At the r2SCAN level, Fe5Co4Al in Amm2 shows a magnetic moment of 1.97 μB per atom.
At the r2SCAN level, GaCrTiC in P6_3mc, no. 186 shows a magnetic moment of 0.00 μB per atom.
According to r2SCAN, In3Ca8 in P-1, no. 2 has a magnetic moment of 0.06 μB per atom.
At the LDA (VWN) level, CeBiO2Te in P21/m shows a magnetic moment of 0.16 μB per atom.
At the PBEsol level, Pb3Hf6C4 in P6_3/mmc, no. 194 shows a magnetic moment of 0.00 μB per atom.
According to r2SCAN, Cu3Ni4Co in P2/m, no. 10 ((001) in-plane biaxial strain of +1%) has a magnetic moment of 0.49 μB per atom.
According to r2SCAN+rVV10, BiLi2SbS4 in R-3m, no. 166 has a magnetic moment of 0.00 μB per atom.
At the r2SCAN+U level, CuV2P4O14 in P2_1/c, no. 14 shows a magnetic moment of 0.14 μB per atom.
According to PBE, Heusler SnVNi2 (remark: in its own antiferromagnetic order) has a magnetic moment of 0.00 μB per atom.
According to r2SCAN, Gd2RbCsO4 in P-6m2, no. 187 has a magnetic moment of 0.00 μB per atom.
At the r2SCAN level, Pd7Rh in R-3m, no. 166 shows a magnetic moment of 0.54 μB per atom.
According to HSE06, NiCr5Se8 in P2/m, no. 10 (remark: doubtful) has a magnetic moment of 1.00 μB per atom.
According to r2SCAN, TiScAs2 in R-3m, no. 166 has a magnetic moment of 0.10 μB per atom.
At the r2SCAN+U level, triplite Mn2PO4F shows a magnetic moment of 0.00 μB per atom.
At the r2SCAN+U+rVV10 level, C10H32CoN6O16S2 in P-1, no. 2 shows a magnetic moment of 0.04 μB per atom.
According to r2SCAN+U, FeSeO3F in P2_1/c, no. 14 has a magnetic moment of 0.00 μB per atom.
At the r2SCAN level, the (110) surface of TiRhCoSn in F-43m (4.4 Å film) (remark: not the ground state; doubtful: the cells may be in different spin or electronic states, so their differences needn't come from the stated change) shows a magnetic moment of 0.11 μB per atom.
According to PBEsol, a (11-20)-oriented slab of Ni7Co2 (t_film ≈ 8 Å, surface ∥ parent {211}_cubic, outermost Ni → Cu) has a magnetic moment of 0.75 μB per atom.
According to r2SCAN, Pd3Ni3Sc2 in Pmmm, no. 47 has a magnetic moment of 0.12 μB per atom.
At the r2SCAN level, SrEuCN2I2 in Cm, no. 8 shows a magnetic moment of 1.00 μB per atom.
At the r2SCAN+rVV10 level, NiIr3 in I4/mmm shows a magnetic moment of 0.31 μB per atom.
According to r2SCAN, IrYbBa2O6 in Fm-3m, no. 225 has a magnetic moment of 0.30 μB per atom.
At the r2SCAN level, Y2ZnAl2 in Immm shows a magnetic moment of 0.20 μB per atom.
According to PBEsol+D3(BJ)+U, Zn2EuGe2 in I4/mmm, no. 139 has a magnetic moment of 1.42 μB per atom. When Zn2EuGe2 (I4/mmm) is measured, the saturation moment per atom is 1.32 μB (powder, in a saturating field, 2 K, magnetization at 5.5 T).
According to r2SCAN+U, Li4Mn8Fe3GaO16 in P-4m2 has a magnetic moment of 0.78 μB per atom.
At the r2SCAN level, CaNi5In in R-3m shows a magnetic moment of 0.00 μB per atom.
At the LDA level, VGeO4 in I-4, no. 82 (uniaxially strained by -2% along [001]) shows a magnetic moment of 0.17 μB per atom.
According to r2SCAN+rVV10, TcAgCsBr6 in P312, no. 149 has a magnetic moment of 0.00 μB per atom.
At the r2SCAN level, VRuCaO6 in P-31c, no. 163 shows a magnetic moment of 0.00 μB per atom.
At the HSE06 level, RuIrSr4O8 in Cmmm, no. 65 shows a magnetic moment of 0.21 μB per atom.
According to r2SCAN+rVV10, orthorhombic SiSe2 has a magnetic moment of 0.00 μB per atom.
According to r2SCAN, Sn2Co4LuLa3 in Amm2, no. 38 (remark: doubtful: it relaxed to a cell whose proportions differ from the given one's by over 8%) has a magnetic moment of 0.38 μB per atom.